Simulation summary

| Compound | Symmetry | Theory | Remark | Highest Γ-point phonon frequency [1/cm] | expt. |
|---|---|---|---|---|---|
| C16H6Cl2N4 | #14 | rVV10 | without LO-TO splitting | 3117 | - |
| rhombohedral chromium tribromide | - | RPBE | it relaxed far from the starting structure; without LO-TO splitting | 279 | highest zone-centre phonon 278 cm⁻¹ (rhombohedral BiI3 type, single crystal, Raman spectroscopy) |
| O16Sr2Zr7 | #148 | r2SCAN | without LO-TO splitting | 774 | - |
| AsCd2P3Sn2 | #5 | LDA | without LO-TO splitting | 338 | - |